compound, space group, system, functional, remark, result, measured
tetragonal Cu5Au intermetallic, P4/mmm, -, r2SCAN, -, unscreened intraband plasma energy 8.21 eV; smallest eigenvalue of the unscreened plasma frequency tensor 8.14 eV; −ε1/ε2 at 633 nm 1.1; percentage of solar radiation absorbed by an opaque slab 21 %; fraction of daylight transmitted by a 10-nm-thick film 37 %; bandwidth of hyperbolic dispersion 0.00 eV, -
Hg4ZnAs2Cl4, I-4, -, r2SCAN+rVV10, -, net spin moment 0.00 μB per atom, -
orthorhombic calcium magnesium yttrium oxide (CaMgY4O8), Amm2, -, r2SCANh+SOC, -, theoretical band gap 4.60 eV, -
orthorhombic Zr3O3N2, Cmcm, "F atom occupying an O lattice site, crystallographic site 8f, atomic coordinates (0, 0.04, 0.12)", r2SCAN with HSE06 band edges, further charges may be stable, (1+/1-) defect level above the top of the valence band 3.96 eV; (1+/1-) defect level below the bottom of the conduction band 0.12 eV, -
triclinic MgP4O8, P-1, -, HSE06, -, frequency of the lowest Γ-point optical mode (negative values denote imaginary frequencies) -513.5 1/cm, -
orthorhombic vanadium(V) oxide (V2O5), Fdd2, -, r2SCAN, elastically unstable, elastic stiffness C11 25.0 GPa; elastic stiffness C12 0.7 GPa; elastic stiffness C13 8.0 GPa; elastic stiffness C22 33.9 GPa; elastic stiffness C23 1.0 GPa; elastic stiffness C33 7.6 GPa, -
tetragonal C10H6Br4Cl2HgN2, P-4b2, -, r2SCAN+rVV10, -, electron effective mass 2.20 m₀, -
Be4Ti5B8O26, I-4, -, r2SCAN+U, -, incompressibility 235 GPa, -
La3Mg2Au3Tl, Amm2, "neutral Tl vacancy, Tl-rich", r2SCAN, -, unrelaxed formation energy E_f 1.45 eV, -
HfZrS2Se2, Cm, +3% uniaxial strain along [010], r2SCAN+D3(BJ), -, "elastic strain energy 8.044 meV per atom; uniaxial stress (+ tensile, − compressive) 3.517 GPa", -
rhombohedral silver manganese tin sulfide (AgMn3Sn2S8), R3m, -, r2SCAN, -, nearest-neighbour Mn–S distance 2.41 Å; nearest-neighbour Ag–S distance 2.42 Å; nearest-neighbour Sn–S distance 2.49 Å, -
rhombohedral hafnium zirconium tin selenide (HfZrSnSe6), R3, -, optB86b-vdW, -, theoretical band gap 0.00 eV, -
rhombohedral magnesium silver bromide (MgAgBr3), R-3, -, PET-MAD-S 1.6 (machine-learned potential), -, modulus of rigidity (Hill average) 6.69 GPa; modulus of elasticity (Hill average) 17.67 GPa; elastic tensor component C11 52.53 GPa; elastic tensor component C12 25.33 GPa; elastic tensor component C13 5.89 GPa; elastic tensor component C33 12.62 GPa, -
WFe4Al3, P4/mmm, -, r2SCAN, -, Fe-site μ_spin magnitude (incl. SOC) 2.19 μB, -
cubic NbWTc2 intermetallic, Fm-3m, -, r2SCAN, -, crystallographic density Dx 12.64 g/cm^3; signed distance to the hull of all other phases (positive above) 16 meV per atom; atomization energy per atom 6.93 eV atom⁻¹; DOS at the Fermi level 0.72 per eV per atom, -
NaFeO2, Pna21, at 300 K, r2SCAN+U, -, percentage ratio of third-order to harmonic forces under classical thermal sampling 20; percent 4-phonon contribution to τ⁻¹ of heat-carrying phonons 9; coherence contribution to lattice thermal conductivity in percent 5, -
β-TaNO, -, -, PET-MAD-S 1.6 (machine-learned potential), -, atomic volume 10.7 A^3/atom, volume 10.66 Å³/atom (diffraction)
monoclinic La8RhPt2 intermetallic, C2/m, -, r2SCAN, -, atomic volume 32.7 A^3/atom, -
BaSO3, P21/m, -, r2SCAN, -, modulus of rigidity (Hill average) 29.03 GPa; modulus of elasticity (Hill average) 74.24 GPa; νH 0.279; isotropic aggregate VP 4.622 km s⁻¹; transverse acoustic velocity vT in polycrystalline form 2.561 km s⁻¹, -
orthorhombic molybdenum iron boride (MoFeB2), Amm2, -, r2SCAN, -, free-carrier plasma frequency 4.65 eV; Fermi velocity vF (rms) 4.43 ×10⁵ m/s; ρλ 10.7 ×10⁻¹⁶ Ω m²; smallest principal plasma frequency 4.47 eV; maximum plasma energy ħω_p 4.89 eV; ρλ product along the best axis 8.93 ×10⁻¹⁶ Ω m², -
TlBiS2, R-3m, -, r2SCAN, -, atomic volume 27.3 A^3/atom, "volume 26.59 Å³/atom (295 K, diffraction)"
rhombohedral calcium indium titanium oxide (CaIn2TiO6), R3, -, r2SCAN, -, mean atoms-in-molecules (AIM) basin volume for Ca 11.4 Å3; mean atoms-in-molecules (AIM) basin volume for In 12.2 Å3; mean atoms-in-molecules (AIM) basin volume for Ti 7.1 Å3; mean atoms-in-molecules (AIM) basin volume for O 13.6 Å3, -
MgCd2HgSe4, I-42m, +2.4% biaxial strain in the (001) plane, PET-MAD-S 1.6 (machine-learned potential), -, elastic strain energy 4.178 meV per atom; avg. in-plane stress (+ = tension) 0.964 GPa, -
CsLaS2, R-3m, -, r2SCAN, -, crystallographic density Dx 4.24 g/cm^3; signed distance to the hull of all other phases (positive above) -142 meV per atom; atomization energy per atom 4.81 eV atom⁻¹, -